crystal  symmetry  case  theory  remark  result  measured
BaAg2Sb2  P4/nmm  -  r2SCAN+rVV10  -  states at the Fermi level 0.33 per eV per atom  -
a-HfSiO4 with a crystalline W3TaN4 overlayer, interfacial oxygen 2 nm⁻²  -  -  r2SCAN with HSE06 band edges  a learned potential made the glass; doubtful  hole barrier 3.124 eV  -
Fr3RbHg2F9  P-3m1  -  DFT (r2SCAN)  -  volume 21.2 Å³/atom  -
Nb4MoFe  P4/mmm  -  DFT (r2SCAN)  -  formation energy -0.02 eV/atom  -
cobalt monosilicide  C2/m  -  PET-OMAD-S (machine-learned potential)  -  bulk modulus 205 GPa  CoSi (P213): bulk modulus = 207 GPa
BaCa3Te4  P63/mmc  -  r2SCAN+rVV10  -  rms displacement along one axis at 0 K (Ba) 0.040 Å; rms displacement along one axis at 0 K (Ca) 0.055 Å; rms displacement along one axis at 0 K (Te) 0.041 Å  -
ordered Hf0.5Zr0.5N(10-11)  R-3m  top layer half a layer of N, then Zr and, on the other side, top layer half a layer of N, then Hf  DFT (r2SCAN)  -  mean surface energy 2.28 J/m²; mean tensile surface stress averaged over directions 1.1 N/m  -
RbIrPbH6  P3m1  -  DFT (r2SCAN)  -  nearest neighbours (Ir–H) 1.66 Å; nearest neighbours (Pb–H) 2.45 Å; nearest neighbours (Rb–H) 2.84 Å  -
Ca2Ir3O8  C2/m  -  DFT (r2SCAN)  -  formation energy -1.63 eV/atom  -
CuCr3(PO4)4  Pm  -  r2SCAN+U  -  nearest neighbours (P–O) 1.50 Å; nearest neighbours (Cu–O) 1.89 Å; nearest neighbours (Cr–O) 1.91 Å  -
ordered Ge0.5Si0.5S2  I-4  holes  HSE06 + SOC  -  Seebeck coefficient at 600 K (doping 1e+18 per cm³) 787 μV/K; Seebeck coefficient at 600 K (doping 1e+19 per cm³) 588 μV/K; Seebeck coefficient at 600 K (doping 1e+20 per cm³) 392 μV/K; Seebeck coefficient at 600 K (doping 1e+21 per cm³) 204 μV/K  -
LuCu2O4  C2/c  -  DFT (r2SCAN)  -  bulk modulus 183 GPa  -
MgAg2SiSSe3  Cm  (010) surface, 16.2 Å film  r2SCAN+SOC  doubtful: it includes the strain energy of another functional's geometry  surface energy 0.45 J/m2  -
LiAg2(BF4)F2  P1  -  DFT (r2SCAN)  -  hole mass (at 7° from [1−10]) 2.2 m_e; hole mass (at 14° from [110]) 5.0 m_e  -
antiperovskite Mg3AsN  Pm-3m  electrons in the conduction band  r2SCAN + SOC  -  Seebeck coefficient at 900 K (doping 1e+18 per cm³) -650 μV/K; Seebeck coefficient at 900 K (doping 1e+19 per cm³) -452 μV/K; Seebeck coefficient at 900 K (doping 1e+20 per cm³) -260 μV/K; Seebeck coefficient at 900 K (doping 1e+21 per cm³) -101 μV/K  -
SrIrTlH6  F-43m  -  DFT (r2SCAN)  -  shear modulus 8 GPa; Young's modulus 22 GPa  -
wurtzite aluminum arsenide  P63mc  -  DFT (r2SCAN)  -  electrons per atom (filled shells, Al 3p) 1.7; electrons per atom (filled shells, As 4s) 1.4; band centre from the valence band top (filled shells, As 4s) -10.79 eV; electrons per atom (filled shells, As 4p) 3.9; band centre from the valence band top (filled shells, As 4p) -2.60 eV  -
C19H16N2OS  P1  -  r2SCAN+rVV10  -  elastic constant (C24) -0.5 GPa; elastic constant (C25) -1.3 GPa; elastic constant (C26) -1.7 GPa; elastic constant (C34) 2.0 GPa; elastic constant (C35) 1.9 GPa; elastic constant (C36) 0.3 GPa  -
K2YPuTe4  P2/m  -  r2SCAN+rVV10 shifted to the HSE06 gap  -  theoretical onset above band gap 0.52 eV; onset of direct absorption at 10 per μm 2.84 eV; direct absorption at 589 nm 0.41 per μm; efficiency of an ideal solar cell 0.5 μm thick by direct absorption 13.5 %  -
Hg2Tl6Te3  P-1  -  r2SCAN+rVV10  -  states at Fermi level with spin-orbit coupling 0.11 per eV per atom  -
GeNb2TeO10  P1  temperature: 300  Boltzmann equation in PET-MAD, on a structure that the potential relaxed and DFT didn't  -  share of the lattice thermal conductivity that is tunnelling between modes at 300 K by the Boltzmann equation in a learned potential 3.00 %; share of the heat-carrying phonons' scattering that is by four-phonon collisions at 300 K by the Boltzmann equation in a learned potential 3.0 %; free path beyond which half of the heat is carried at 300 K by the Boltzmann equation in a learned potential 44.1 nm; lattice thermal conductivity along a at 300 K by the Boltzmann equation in a learned potential 9.40 W/(m K); lattice thermal conductivity along b at 300 K by the Boltzmann equation in a learned potential 12.43 W/(m K); lattice thermal conductivity along c at 300 K by the Boltzmann equation in a learned potential 7.37 W/(m K)  -
Ag5Co2F12  C2/m  -  r2SCAN+U  -  field gradient Vzz (Co) 12.6 ×10²¹ V/m²; field gradient's asymmetry (Co) 0.01; quadrupole coupling size (Co) 128 MHz; highest NQR line (Co) 27.5 MHz  -
Cs2CoVSe4  Fddd  -  r2SCAN+rVV10  -  nearest neighbours (V–Se) 2.31 Å; nearest neighbours (Co–Se) 2.37 Å; nearest neighbours (Cs–Se) 3.61 Å  -
Nb2Se3  -  ultrathin sheet  DFT (PBEsol)  doubtful  work function 5.15 eV  -
CaLaAu10  Pmmm  -  DFT (r2SCAN)  -  mean Bader charge (Ca) 1.52 e; mean Bader charge (La) 1.79 e; mean Bader charge (Au) -0.33 e  -
C2/m SrBi2O4(100) on Pbca PdSe2(001)  -  -  r2SCAN+rVV10 with HSE06 band edges  -  valence offset (film less substrate) -0.641 eV  -
MgMnN2  R-3m  -  r2SCAN shifted to the HSE06 gap  -  theoretical onset above band gap 0.16 eV; onset of direct absorption at 10 per μm 2.47 eV; direct absorption at 589 nm 0.46 per μm; efficiency of an ideal solar cell 0.5 μm thick by direct absorption 18.9 %  -
Zr3MoRu2Si3  Amm2  -  r2SCAN+D3(BJ)  -  formation energy -0.96 eV/atom  -
C15 GdFe2  Fd-3m  -  PET-OMATPES (a learned potential that was trained on r2SCAN), at its own relaxed structure and not DFT's  -  formation energy 0.12 eV/atom  formation enthalpy = -34.79 kJ/mol (298 K, solution calorimetry in molten Al)
LiFe2P2  Fmmm  -  DFT (PBEsol)  -  volume 12.4 Å³/atom  -
BaCF  C2/m  -1.2% isotropic strain within the (001) plane  WC  -  theoretical band gap 3.29 eV  -
cubic GaN (100) covered by rock-salt LiF (100)  -  -  r2SCAN+rVV10  -  work of separation 1.07 J/m²; shortest distance across 1.94 Å; interface dipole -1.46 eV  -